When tetragonal Ni<sub>8</sub>Sb [No. 139] is calculated with r2SCAN, the fractional change in magnetic moment per fractional change in volume is 1.45 and the inverse volume compressibility is 200 GPa.
We ran r2SCAN on rhombohedral Zr<sub>2</sub>NiAl<sub>3</sub> [No. 166] and found that its CIE 1976 lightness is 75, its a* coordinate in CIELAB color space is 4, its colour coordinate b* is 0.00 and its C* (CIELAB color) is 4.
When rhombohedral ZrTeS [No. 160] is calculated with r2SCAN+rVV10, the interband imaginary permittivity ε″ at 0.5 eV is 0.93, the interband imaginary permittivity ε″ at 0.75 eV is 9.0, the interband imaginary permittivity ε″ at 1 eV is 8.2, the interband imaginary permittivity ε″ at 1.25 eV is 8.8, the interband imaginary permittivity ε″ at 1.5 eV is 21 and the interband imaginary permittivity ε″ at 2 eV is 9.2.
We ran HSE06 on tetragonal ScSbSe [No. 129] (uniaxial strain ∥ [001]: +1.5%) and found that its lowest optical phonon frequency at Γ (imaginary shown as negative) is 48.48 cm^-1.
We ran r2SCAN on orthorhombic V<sub>2</sub>FePt<sub>3</sub> [No. 65] and found that its K<sub>0</sub> is 213 GPa.
When tetragonal Bi<sub>2</sub>Cu<sub>2</sub>O<sub>2</sub>SeS [No. 99] is calculated with r2SCAN shifted to the HSE06 gap+SOC, the refractive index perpendicular to the c axis at 589 nm is 3.76 and the n (E ∥ c, λ = 589 nm) is 3.94.
When SrIn2O4 [Pnma] is calculated with r2SCAN, the ω<sub>max</sub> is 607 cm^-1, the frequency of the highest longitudinal optical (LO) mode at the Γ point is 607 cm^-1, the mean vibrational frequency is 297 cm^-1, the T<sub>D</sub> derived from the average phonon frequency is 570 K, the width of the largest phonon bandgap is 21 cm^-1 and the zero-point energy correction is 55.3 meV per atom.
We ran r2SCAN on cubic In<sub>4</sub>AsBi<sub>3</sub> [No. 215] (remark: without LO-TO splitting) and found that its highest Γ-point phonon frequency is 181 cm^-1.
When Ag2GeTeO6 [R3] is calculated with r2SCAN, the average Bader charge of Ag is 0.72 e, the average Bader charge of Ge is 2.51 e, the average Bader charge of Te is 3.37 e and the average Bader charge of O is -1.22 e.
We ran r2SCAN on tetragonal MgZrRh<sub>4</sub>Zn<sub>2</sub> [No. 123] and found that its Drude plasma energy ħΩ_p is 4.71 eV, its root-mean-square Fermi velocity is 5.98 ×10⁵ m/s, its product of resistivity and mean free path is 13.5 ×10⁻¹⁶ Ω m², its smallest principal plasma frequency is 4.67 eV, its highest plasma frequency ω<sub>p</sub> in any direction is 4.74 eV and its resistivity–mean free path product along the best axis is 13.3 ×10⁻¹⁶ Ω m².
When a (100)-oriented slab of Ni<sub>2</sub>InSn<sub>2</sub> (~9 Å slab cut parallel to {100} of the tetragonal parent structure, with Sb occupying the outermost Sn sites) is calculated with WC, the work function Φ is 4.27 eV.
We ran r2SCAN on YAlTeO6 [P-31c] (at 600 K) and found that its ω at 50% κ<sub>ph</sub> accumulation is 82 cm^-1 and its ω at 90% κ<sub>ph</sub> accumulation is 224 cm^-1.
We ran LDA on TiCrNiAl [F-43m] (+1.2% uniaxial strain along [001]) and found that its N(E) within ~0.2 eV of E<sub>F</sub> is 1.750 states/eV per atom, its mean Fermi speed is 1.592 10⁵ m/s, its near-E<sub>F</sub> spin polarization is -52.59 % and its highest spin moment of any atom is 2.527 μ_B.
When orthorhombic Y<sub>3</sub>ReO<sub>7</sub> [No. 20] is calculated with HSE06, the maximum absolute site-projected moment within Re spheres is 0.88 μ_B.
We ran r2SCAN+rVV10 on orthorhombic AgInTeSe [No. 24] and found that its modulus of rigidity is 13 GPa and its E is 35 GPa.
When Ta2CoRh [P4/mmm] is calculated with r2SCAN, the shortest Ta–Co bond length is 2.66 Å and the shortest Ta–Rh bond length is 2.78 Å.
When monoclinic Cs<sub>2</sub>UO<sub>2</sub>(NO<sub>3</sub>)<sub>4</sub> [No. 14] is calculated with r2SCAN+rVV10, the modulus of rigidity is 11 GPa and the E is 28 GPa.
We ran r2SCAN with HSE06 band edges on O vacancy in Mg6GeO8 [Fm-3m] (site 24e at 0.23 0 0) (remark: further charges may be stable) and found that its zero-phonon energy for electron capture at a centre of charge +2 is 3.33 eV, its relaxation energy E<sub>rel</sub> (electron capture, initial charge +2) is 1.38 eV, its average phonon energy ⟨ħω⟩ for electron trapping at a defect of charge +2 is 60 meV, its Huang–Rhys factor S (lower bound, electron capture, q = +2) is 22.8, its classical CC-diagram barrier to nonradiative electron trapping by a defect of charge +2 is 0.69 eV and its free-to-bound emission peak (radiative electron capture, initial q = +2) is 1.95 eV.
When Ca6Pt2Au [P-31m] is calculated with OFR2, the N(E) within ~0.4 eV of E<sub>F</sub> is 0.523 states/eV per atom.
When tetragonal Ba<sub>2</sub>CaSb<sub>2</sub> [No. 122] (NM calculation) is calculated with r2SCAN+rVV10, the formation energy per atom is -1.22 eV/atom.
We ran r2SCAN on Na2Ba2UO2S4 [P-1] and found that its optical dielectric constant is 4.71, its ionic dielectric constant is 8.13, its real part of the refractive index is 2.17, its birefringence is 0.306, its below-gap reflectance is 0.136 and its electronic polarizability volume is 34.0 Å³ per formula unit.
When cubic CaCu<sub>3</sub>Ru<sub>4</sub>O<sub>12</sub> [No. 204] is calculated with r2SCAN, the atomic volume is 10.2 Å³ per atom. Experimentally, CaCu3Ru4O12 (Im-3) has a volume of 10.25 Å³/atom (diffraction).
We ran r2SCAN+rVV10 with HSE06 band edges on Fm-3m GeTe(100) on Fm-3m NaCl(100) and found that its VBO (GeTe − NaCl) is 3.26 eV and its CBO (GeTe − NaCl) is -3.14 eV.
We ran HSE06 on hexagonal Sr<sub>5</sub>Cr<sub>3</sub>O<sub>12</sub>Cl [No. 173] and found that its maximum absolute site-projected moment within Cr spheres is 0.78 μ_B.